Computed values

Eu2CdTl [Fm-3m], 151Eu Mössbauer spectrum
functional: r2SCAN
Eu Mössbauer shift δ (w.r.t. EuF3): -8.1 mm/s
Eu Mössbauer quadrupole coupling constant e²qQ: 2.18 mm/s
Eu-site V_zz: 1.73 ×10²¹ V/m²
η of the EFG at Eu: 0.00

Ag3AuSe2 (silver gold selenide) [I4132]
functional: HSE06
calculated E_g: 0.89 eV
lab value: band gap = 0.9 eV (powder, diffuse reflectance)

TaNiGa [F-43m]
functional: TPSS
E_form: -0.29 eV/atom

SiC3H9Cl [P21/m]
functional: r²SCAN+rVV10 shifted to the HSE06 gap
static refractive index n(0): 1.57
electronic contribution to the dielectric constant: 2.45
refractive index at 589 nm: 1.58
optical birefringence (λ → ∞): 0.043
birefringence at 589 nm: 0.045
V_d: 57

ScMgB (scandium magnesium boride) [P-3m1]
functional: r2SCAN
elastic modulus c11: 213 GPa
elastic modulus c12: 30.6 GPa
elastic modulus c13: 22.0 GPa
elastic modulus c33: 134 GPa
elastic modulus c44: 36.0 GPa
elastic modulus c14: -18.6 GPa

Ti2GaC MAX phase [P63/mmc], dilute As solute
functional: r2SCAN
solution energy of As on the C site: 0.65 eV
solution energy of As on the C site at saturation: 2.45 eV
ΔV per As-for-C substitution: 13.9 Å3

La-In compound LaIn3 [Pm-3m]
functional: r2SCAN
calculated E_g: 0.00 eV
lab value: band gap = 0 eV (a metal, no gap)

Ca-Mg-Ag compound Ca4MgAg3 [P4/mmm]
functional: r2SCAN
Im ε_inter at ħω = 3 eV: 4.8
Im ε_inter at ħω = 5 eV: 2.8